First-principles data

| Compound | Symmetry | Case | Method | Remark | Result | experimental value |
|---|---|---|---|---|---|---|
| MnFe3Pd12 | No. 123 | - | r2SCAN | - | formation energy per atom -0.21 eV per atom | - |
| Y3Mg3IrPtCu | P-6 | - | r2SCAN | - | ħω_p 3.30 eV; vF,rms 3.25 ×10⁵ m/s; bulk resistivity × electron mean free path 17.8 ×10⁻¹⁶ Ω m²; smallest intraband plasma frequency 2.60 eV; max. plasma freq. 4.38 eV; ρλ product along the best axis 9.82 ×10⁻¹⁶ Ω m² | - |
| C12H8Ag2FeN8 | No. 15 | - | r2SCAN+rVV10 | - | electric field gradient Vzz at Fe 3.68 ×10²¹ V/m²; quadrupole asymmetry parameter for iron 0.96 | - |
| Sr3SiP4 | No. 62 | - | r2SCAN | - | Sr-projected ⟨ωph⟩ 112 cm-1; Si-projected ⟨ωph⟩ 314 cm-1; P-projected ⟨ωph⟩ 240 cm-1 | - |
| CuAlOTe | No. 129 | - | r2SCAN | elastically unstable | theoretical density 6.14 g/cm^3 | - |
| TiNi2Ga | No. 123 | - | PET-OMat-S (machine-learned potential) | without LO-TO splitting | ω_max(Γ) 282 cm-1 | - |
| Pt5AgSi | No. 123 | - | r2SCAN | - | ħω_p,a 6.1 eV; plasma energy along the c axis 5.9 eV | - |
| trirutile Li2GeF6 | - | T/K = 300 | r2SCAN | - | third- to second-order force ratio F3/F2 in percent at classical thermal displacements 17; percentage contribution of four-phonon processes to the scattering of heat-carrying phonons 12; Wigner coherence term as a percentage of total κL 14 | - |
| SrLa2Ga6 | No. 191 | - | r2SCAN | - | average volume of strontium atoms by Bader partitioning 19.8 Å^3; average volume of lanthanum atoms by Bader partitioning 24.8 Å^3; average volume of gallium atoms by Bader partitioning 25.0 Å^3 | - |
| Sr2MgAu4Ge3 | P-4m2 | - | r2SCAN | - | bulk resistivity times mean free path along the axis where the product is largest 19.4 ×10⁻¹⁶ Ω m² | - |
| amorphous O60Y40 | - | Ga-for-Y substitution (Ga_{Y}), mean of the individual site values | HSE06 | this method missed its lab check; a learned potential made the glass; only 1 of 6 sites gave a value | vertical level position in the gap measured from EV, charge change +1 to 0 2.30 eV; +1 → 0 charge transition level below the conduction band bottom, atoms fixed in the relaxed structure of charge state +1 2.71 eV | - |
| Tm4Ir7Ge6 | Im-3m | - | r2SCAN | - | average volume of thulium atoms by Bader partitioning 13.4 Å^3; average volume of iridium atoms by Bader partitioning 19.8 Å^3; average volume of germanium atoms by Bader partitioning 15.5 Å^3 | - |
| amorphous SiO0.76N0.83 | - | - | r2SCAN+rVV10 | a learned potential made the glass; this method failed its lab check; its conductivities tend to be low | κAF(300 K) 1.18 W m⁻¹ K⁻¹; thermal diffusivity κ/(ρc) at 300 K 0.610 mm²/s | - |
| Th2Al | I4/mcm | - | r2SCAN | - | modulus of rigidity (G) 28.3 GPa; modulus of elasticity in tension 74.7 GPa; negative ratio of transverse to axial strain 0.32; theoretical density 9.63 g/cm^3; inverse volume compressibility 69.3 GPa; universal anisotropic index 1.8 | density = 9.61 g/cm³ (CuAl2 type (C16)) |
| MgGeTeO6 | No. 163 | Al-for-Ge substitution (Al_{Ge}), equilibrated with the crystal's decomposition phases | r2SCAN with HSE06 band edges | further charges may be stable | formation energy in the -1 charge state with the Fermi level at the valence band maximum 3.35 eV | - |
| BaLaPd2P2 | No. 164 | at 6 gigapascals | r2SCAN | - | N(E) within ~0.2 eV of EF 0.245 states/eV per atom | - |
| Ag3SnTe2 | No. 12 | - | r2SCAN+rVV10 | - | 4d-projected local density of states at the Fermi level per eV per silver atom 0.008; 5s-projected local density of states at the Fermi level per eV per tin atom 0.012; 5p-projected local density of states at the Fermi level per eV per tin atom 0.11; 5s-projected local density of states at the Fermi level per eV per tellurium atom 0.016; 5p-projected local density of states at the Fermi level per eV per tellurium atom 0.058 | - |
| ordered BaPbTa0.5Nb1.5O6 | No. 107 | - | MACE-MPA-0 (machine-learned potential) | - | formation energy per atom -2.53 eV per atom | - |
| TiVMoMn | No. 216 | - | r2SCAN | - | 400–700 nm absorption cross section per volume of a sphere in water in the small-particle limit 9.6 μm²/μm³; 700–1350 nm absorption cross section per volume of a sphere in water in the small-particle limit 4.7 μm²/μm³ | - |
| Ba2TiNbO6 | P4/mmm | +3.38% shear strain between [100] and [001] | AM05 | - | N(E) within ~0.2 eV of EF 0.202 states/eV per atom; total energy per atom referenced to zero strain 4.925 meV atom⁻¹; shear stress σs 3.568 GPa | - |
| CaMg5Bi3 | No. 10 | - | r2SCAN | - | net magnetization 0.00 Bohr magnetons per atom | - |
| VCoAs | Pnma | - | HSE06 | - | calculated band-gap energy 0.00 eV | - |
| Sr2ZnTaO6 | No. 12 | - | r2SCAN | - | density of states at the Fermi energy 0.34 per eV per atom | - |
| bixbyite Al2O3 | Ia-3 | - | r2SCAN | - | E(VB) − E(VB−1) 0.00 eV | - |
| Mg2PN3 | No. 36 | uniaxially strained by -1% along [001] | SCAN+rVV10 | - | atomic volume 10.6 Å³ per atom | unstrained Mg2PN3 (Cmc21): volume = 10.87 Å³/atom (diffraction) |
| Hg3Zn4Se7 | P63 | temperature: 900, bands: hse06, carriers: electrons, doping: 19 | AMSET without the carriers' screening of phonons (r2SCAN's bands fitted to HSE06's, with spin-orbit coupling) | - | electron mobility at 900 K (AMSET) 117 cm² V⁻¹ s⁻¹; μe (AMSET, 900 K, second-best axis) 112 cm² V⁻¹ s⁻¹; relative contribution of polar optical phonons to electron scattering in the pure crystal at 900 K 97 %; electron POP scattering rate at 900 K (undoped crystal) 122.1 per ps; AMSET-calculated mobility at 900 K for an electron concentration of 10¹⁹ cm⁻³ 97 cm² V⁻¹ s⁻¹; electrical conductivity σ calculated with AMSET for 10¹⁹ cm⁻³ electron doping at 900 K 156 S/cm | - |
| TaW5 | No. 65 | uniaxially strained by -2.4% along [001] | EAM (force field) | without LO-TO splitting | ω_max(Γ) 237 cm-1 | - |
| perovskite Ti3AlC | - | Si-for-C substitution (Si_{C}), 1-in-8 replacement | vdW-DF2 | - | N(E) within ~0.4 eV of EF 0.860 states/eV per atom | - |
| zinc substituting for gallium at the Pd(001)/GaN(0001) interface | - | incorporated dose: 1.42x10^14 at/cm2 | r2SCAN | a lone dopant may differ; an idealized interface; this method failed its lab check on Si and Ge | ΔSBH for electrons (doped − undoped) 0.09 eV | - |
| CsLaMgTe3 | No. 63 | - | r2SCAN+rVV10 | - | average partial charge on cesium by Bader partitioning 0.79 e; average partial charge on lanthanum by Bader partitioning 1.75 e; average partial charge on magnesium by Bader partitioning 1.59 e; average partial charge on tellurium by Bader partitioning -1.38 e | - |
| Sc2ZrCu | P4/mmm | - | r2SCAN | - | electric field gradient Vzz at Sc -0.87 ×10²¹ V/m²; quadrupole asymmetry parameter for scandium 0.00; magnitude of the Sc quadrupole coupling constant 4.64 MHz; highest pure quadrupole resonance frequency of scandium 0.995 MHz; electric field gradient Vzz at Zr -1.32 ×10²¹ V/m²; quadrupole asymmetry parameter for zirconium 0.00 | - |
| Fm-3m Ag(100) on Fm-3m RbH(100) | - | - | r2SCAN+rVV10 with HSE06 band edges | this method failed a lab check: a barrier's change between two metals on one substrate | Schottky barrier height for electrons 0.649 eV; Schottky barrier height for holes 3.25 eV | - |